We ran HSE06 hybrid DFT on ZnO (biaxially strained by +1.6% in the (101̄0) plane, cell otherwise fixed) and found that its calculated E_g (direct) is 2.234 eV. Experimentally, unstrained ZnO (P63mc) has a band gap of 3.2 eV (bulk). We ran r2SCAN meta-GGA on Ag₂GeS₃ (space group Cmc2₁) and found that its calculated E_g (direct) is 1.113 eV. Measurements on it find a smallest direct gap of 2.13 eV (powder, UV-vis diffuse reflectance). When In₃Sc₂AlN₆ (space group P3m1) is calculated with TASK, the calculated E_g (direct) is 2.678 eV. When ZnHgSe₂ (space group P3m1) is calculated with TASK, the calculated E_g (direct) is 0.680 eV.